Simulation summary

Within DFT (r2SCAN), trigonal AlWCN (P3m1) is found to have an average volume per atom of 11.8 Å3/atom.
trigonal HfSiC₂ (P3m1) (-2.4% uniaxial strain along [1-100]) was studied in DFT-PBE, where its average volume per atom equals 13.2 Å3/atom.
tetragonal SrCd₂Si₂ (I4/mmm) was studied in DFT-PBEsol, where its average volume per atom equals 21.9 Å3/atom.
monoclinic CaCoAlO₄ (P2₁/m) was studied in DFT (r2SCAN), where its average volume per atom equals 10.7 Å3/atom.
tetragonal Zn₄SeTe₃ (P4̄m2) was studied in Stillinger-Weber (force field), where its average volume per atom equals 26.9 Å3/atom.
Within DFT-PBEsol, rutile SnO2 (P42/mnm) (at 8 GPa) is found to have an average volume per atom of 11.8 Å3/atom. As measured, SnO2 (P42/mnm) at ambient pressure has a volume of 11.92 Å³/atom (diffraction).
monoclinic Ba₂SiTe₄ (P2₁/m) was studied in r²SCAN+rVV10, where its average volume per atom equals 37.1 Å3/atom.
monoclinic LiNiO₂ (lithium nickel oxide) (C2/m) was studied in DFT (r2SCAN), where its average volume per atom equals 8.3 Å3/atom.
Within DFT (r2SCAN), cubic BiRhS (P2₁3) is found to have an average volume per atom of 19.7 Å3/atom.
orthorhombic Li₂Pd₂O₃ (Immm) was studied in DFT (r2SCAN), where its average volume per atom equals 10.9 Å3/atom.
rock-salt SrS (Fm-3m) (+0.75% biaxial strain in the (001) plane) was studied in SevenNet-0 (machine-learned potential), where its average volume per atom equals 28.2 Å3/atom. Measurements on unstrained SrS (Fm-3m) find a volume of 27.14 Å³/atom (diffraction).
Within DFT (r2SCAN), trigonal Hf₂Zr₂S₃ (P3̄m1) is found to have an average volume per atom of 18.6 Å3/atom.
monoclinic Li₆Zr₄S₁₁ (C2/m) was studied in DFT (r2SCAN), where its average volume per atom equals 18.9 Å3/atom.
AlSbI5 (P-1) was studied in r²SCAN+D4, where its average volume per atom equals 41.8 Å3/atom.
Within DFT-PBE, wurtzite zinc selenide is found to have an average volume per atom of 23.6 Å3/atom. As measured, it has a volume of 22.39 Å³/atom (diffraction).
Within vdW-DF, CdCl2-type cadmium bromide is found to have an average volume per atom of 31.0 Å3/atom.
Within DFT (r2SCAN), tetragonal GdCr₂GeSi (I4mm) is found to have an average volume per atom of 17.7 Å3/atom.
cubic MgIrSn (F4̄3m) was studied in DFT (r2SCAN), where its average volume per atom equals 20.2 Å3/atom.
Within WC, rhombohedral potassium niobate is found to have an average volume per atom of 12.9 Å3/atom. In experiments on KNbO3 (P4mm), the volume is 12.98 Å³/atom (diffraction).
Within r²SCAN+U, rhombohedral FeCrF₆ (R3̄) is found to have an average volume per atom of 12.1 Å3/atom.
Within r²SCAN+rVV10, LiZn2AlTe4 (Pnma) is found to have an average volume per atom of 29.0 Å3/atom.
Ca2GaGe3 (P63/mmc) was studied in DFT (r2SCAN), where its average volume per atom equals 22.7 Å3/atom.
Within DFT (r2SCAN), orthorhombic LiPbOBr (Pnma) is found to have an average volume per atom of 22.7 Å3/atom.
Within PET-OMat-S (machine-learned potential), O3-NaRhO₂ (-4.5% biaxial strain in the (0001) plane) is found to have an average volume per atom of 10.6 Å3/atom. In the lab, unstrained NaRhO2 (R-3m) shows a volume of 10.75 Å³/atom (diffraction).
orthorhombic BiBO₃ (bismuth orthoborate) (Pnma) was studied in DFT (r2SCAN), where its average volume per atom equals 12.4 Å3/atom. Experiment gives BiBO3 (P21/c) a volume of 13.07 Å³/atom (diffraction).
ferroelectric lithium tantalate (R3c) was studied in PET-OMAD-S (machine-learned potential), where its average volume per atom equals 10.5 Å3/atom. Experiment gives it a volume of 10.57 Å³/atom (293 K, diffraction).
Within DFT-PBE, orthorhombic VOF₂ (vanadium oxydifluoride) (Ima2) is found to have an average volume per atom of 13.3 Å3/atom.
Within DFT (r2SCAN), tetragonal La₂YIn (P4/mmm) is found to have an average volume per atom of 31.3 Å3/atom.
Within DFT-PBE, CsCl-type cesium iodide (Pm3̄m) is found to have an average volume per atom of 50.8 Å3/atom. In experiments on it, the volume is 47.62 Å³/atom (diffraction).
Ba2ZnN2 (I4/mmm) was studied in TPSS, where its average volume per atom equals 22.5 Å3/atom. In experiments on it, the volume is 22.51 Å³/atom (diffraction).
monoclinic Na₂BiO₂Cl (P2/c) was studied in HSE06+D3, where its average volume per atom equals 17.8 Å3/atom.
trigonal Ba₂Cu₃Ag (P3̄m1) was studied in DFT (r2SCAN), where its average volume per atom equals 26.6 Å3/atom.